Calculated properties

formula & symmetry & system & theory & LDA equilibrium volume [Å³ per atom] & LDA-calculated formation enthalpy ΔH$_{f}$ at 0 K [eV/atom] & experimental value \\
\hline
YGa$_{2}$ & P6/mmm & compare: elements & DFT-LDA & 19.52 & -0.749 & volume 21.10 Å³/atom (diffraction), formation enthalpy -204.3 kJ/mol (powder, high-temperature direct synthesis calorimetry) \\
kotulskite (PdTe) & P63/mmc & compare: mixture & DFT-LDA & 20.53 & -0.379 & volume 21.17 Å³/atom (diffraction), formation enthalpy -39 kJ/mol (298 K) \\